Computed values

Crystal	Symmetry	Case	Functional	Remark	Result	observed
LuAsO4	I41/amd	-	HSE06+BSE	doubtful	binding energy of the lowest direct exciton 0.935 eV	-
SrAl2Sb2O7	R32	Te on Sb's site	DD-RSH-CAM	-	transition level above valence band (+1/0) 4.43 eV; transition level below conduction band (+1/0) 1.25 eV; transition level above valence band (0/-1) 4.75 eV; transition level below conduction band (0/-1) 0.94 eV; transition level above valence band (-1/-2) 5.11 eV; transition level below conduction band (-1/-2) 0.57 eV	-
cubic perovskite KZnF3	-	-	vdW-DF3-opt2	-	lattice constant a 4.067 Å	a = 4.055 Å
ZnAl2GeN4	No. 121	N-site vacancy (V_N)	r²SCAN with HSE06 band edges	-	transition level above valence band (0/-1) 3.95 eV; transition level below conduction band (0/-1) 0.28 eV	-
RbAg2F4	No. 15	-	r2SCAN meta-GGA	-	energy above hull 45 meV/atom; cohesive energy 3.19 eV/atom; density 5.20 g/cm³	-
ferroelectric LiTaO3	No. 161	-1.5% uniaxial strain along [0001]	DFT (PBEsol)	without LO-TO splitting	top optical phonon 909 cm⁻¹	-
CuIn2	Fddd	-	r2SCAN meta-GGA	-	nearest neighbours (Cu–In) 2.70 Å	-
film of CsCl-type TmTl (111) on MAX-phase V2GaC (0001)	-	-	r²SCAN+rVV10	-	work of separation 2.89 J/m²; shortest distance across 2.82 Å; contact potential -0.645 eV	-
K2NiF4-type K2ZnF4	-	(100) surface, 10.2 Å film	r²SCAN+D3(BJ)	-	theoretical band gap 4.85 eV	-
CuAlP2S6	No. 146	-	r²SCAN+rVV10	-	theoretical band gap 2.51 eV	-
WFeNi14	No. 123	-	r2SCAN meta-GGA	-	electrons per atom (filled shells, W 5d) 5.1; band centre from the Fermi level (filled shells, W 5d) -3.82 eV; electrons per atom (filled shells, Fe 3d) 6.5; band centre from the Fermi level (filled shells, Fe 3d) -3.79 eV; electrons per atom (filled shells, Ni 3d) 8.8; band centre from the Fermi level (filled shells, Ni 3d) -2.30 eV	-
RhCu5Au6	Immm	-	r2SCAN meta-GGA	-	permittivity at 633 nm (ε1) -12; permittivity at 633 nm (ε2) 16	-
Y3Au4Ga2	No. 12	(010) surface, 4.5 Å film	HSE06 hybrid DFT	doubtful: it includes the strain energy of another functional's geometry	surface energy 1.23 J/m²	-
Cd4HgS4Te	No. 44	+2% biaxial strain in the (001) plane, other dimensions held	HSE06 hybrid DFT	without LO-TO splitting	top optical phonon 261 cm⁻¹	-
CaPdGa6	No. 123	-	HSE06 hybrid DFT	-	lowest optical phonon at the zone centre (negative if imaginary) 49.05 cm⁻¹	-
TiCu2	No. 191	-	r2SCAN meta-GGA	without LO-TO splitting	top optical phonon 244 cm⁻¹	-